Computed values

Formula	Symmetry	Functional	Result	measured
orthorhombic KW2O5(AsO4)	P212121, orthorhombic	r2SCAN meta-GGA	V/N 14.9 Å3/atom	volume = 14.65 Å³/atom (293 K, diffraction)
Zr5Al3C2	Pmma	r2SCAN meta-GGA	crystallographic density Dx 5.39 g/cm3; signed distance to the hull of all other phases (positive above) 34 meV atom⁻¹; atomisation energy per atom 6.15 eV/atom; Fermi-level density of states 0.33 per eV per atom	-